ZnP2 (zinc phosphide) [Pna21, no. 33] | HSE06 | theoretical Eg (direct) 2.55 eV | theoretical band gap including spin-orbit coupling 2.16 eV [observed: ZnP2 (P43212): smallest direct gap 2.46 eV (at an unstated temperature); ZnP2 (β): band gap 1.6 eV (single crystal, direct, forbidden transition, E perpendicular to c, optical absorption)]
Tl3Bi2PuTe6 (thallium bismuth plutonium telluride) [C2/m, no. 12] | HSE06 | theoretical Eg (direct) 1.21 eV
KBe6IBr12 [R-3] | HSE06 | theoretical Eg (direct) 4.09 eV
AgInZrS4 (silver indium zirconium sulfide) [Imma, no. 74] | HSE06 | theoretical Eg (direct) 1.46 eV | theoretical band gap including spin-orbit coupling 1.45 eV
CuScSnTe3 (copper scandium tin telluride) [Pnma, no. 62] | r2SCAN+rVV10 | theoretical Eg (direct) 0.87 eV | theoretical band gap including spin-orbit coupling 0.29 eV
Sr10Au5Bi2Sb3 [I4/mmm] | HSE06 | theoretical Eg (direct) 0.83 eV
NaMg4As3 (sodium magnesium arsenide) [R-3m, no. 166] | r²SCAN | theoretical Eg (direct) 1.47 eV
AgCuZnSnSe4 [I-4, no. 82] | HSE06 | theoretical Eg (direct) 0.88 eV | crystal density 5.58 g/cm³ | formation energy ΔEcp relative to the most competing phases 11 meV/atom [observed: AgCuZnSnSe4 (alloy, I-4): band gap 1.12 eV (film)]
C14H11LiO4 [P-1, no. 2] | HSE06 | theoretical Eg (direct) 4.47 eV | theoretical band gap including spin-orbit coupling 4.44 eV
chalcopyrite ZnGeAs2, single point on the r2SCAN geometry | G0W0@r2SCAN | theoretical Eg (direct) 1.02 eV [observed: band gap 1.15 eV (chalcopyrite, at Γ)]
Sr2As2S5 [Pca21, no. 29] | HSE06 | theoretical Eg (direct) 2.02 eV | theoretical band gap including spin-orbit coupling 2.01 eV
Hg3OCl4 [P213] | HSE06 | theoretical Eg (direct) 2.99 eV | theoretical band gap including spin-orbit coupling 2.70 eV | theoretical minimum direct band gap with spin-orbit coupling 2.89 eV
Ca3CoScO6 (calcium cobalt scandium oxide) [R-3c, no. 167] | GW (G0W0@r2SCAN) | theoretical Eg (direct) 3.73 eV | Z_VBM 0.71 | Z(CBM) 0.71
RbNpIrO6 [Imma] | HSE06 | theoretical Eg (direct) 1.11 eV
SrCuO2(O2) [P-1] | HSE06 | theoretical Eg (direct) 2.84 eV
ammonium pentaborate tetrahydrate (NH4B5O6(OH)4·2H2O) [Aea2, no. 41] | r2SCAN+rVV10 | theoretical Eg (direct) 6.20 eV
RbPaTe3 (rubidium protactinium telluride) [P63/mmc, no. 194] | r2SCAN+rVV10 | theoretical Eg (direct) 0.09 eV | theoretical band gap including spin-orbit coupling 0.16 eV
Hf2(CN2)N2 [P-3m1, no. 164] | HSE06 | theoretical Eg (direct) 3.87 eV
KAlSb4 [Pnma] | r²SCAN | theoretical Eg (direct) 0.53 eV
orthorhombic Lu2W3O12 | HSE06 | theoretical Eg (direct) 6.29 eV | theoretical band gap including spin-orbit coupling 6.21 eV | theoretical minimum direct band gap with spin-orbit coupling 6.27 eV
RbSrNbS4 (rubidium strontium niobium sulfide) [P21/m, no. 11] | HSE06 | theoretical Eg (direct) 3.07 eV | theoretical band gap including spin-orbit coupling 3.06 eV
LiLaO2 (lithium lanthanum oxide) [P21/c, no. 14] | PBEsol | theoretical Eg (direct) 3.99 eV
Zn2CoO4 (zinc cobalt oxide) [P4122, no. 91] | r2SCAN+U | theoretical Eg (direct) 1.09 eV
AlSbO4 [Cmmm] | HSE06 | theoretical Eg (direct) 3.82 eV